We ran r2SCAN on PrZn2Al2 (I4/mmm) and found that its average on-site IFC (Pr) is 104 N/m, its average on-site IFC (Zn) is 102 N/m and its average on-site IFC (Al) is 96 N/m.
We ran r2SCAN on silver ditungstate (P-1) and found that its average volume per atom is 13.7 Å³/atom. Experiment gives Ag2W2O7 (P-1) a volume of 13.88 Å³/atom (diffraction).
When yttrium pyrogermanate (C2/m) is calculated with r2SCAN, the effective mass of holes at 22° to the a-axis is 1.7 m0, the mh at 22° to the (001) plane normal is 8.7 m0 and the b-axis hole mass mh,b is 11 m0.
When ZnSc4N2S (P-6m2) is calculated with r2SCAN, the shortest Sc–N distance is 2.23 Å, the shortest Sc–S distance is 2.60 Å and the shortest Zn–Sc distance is 2.92 Å.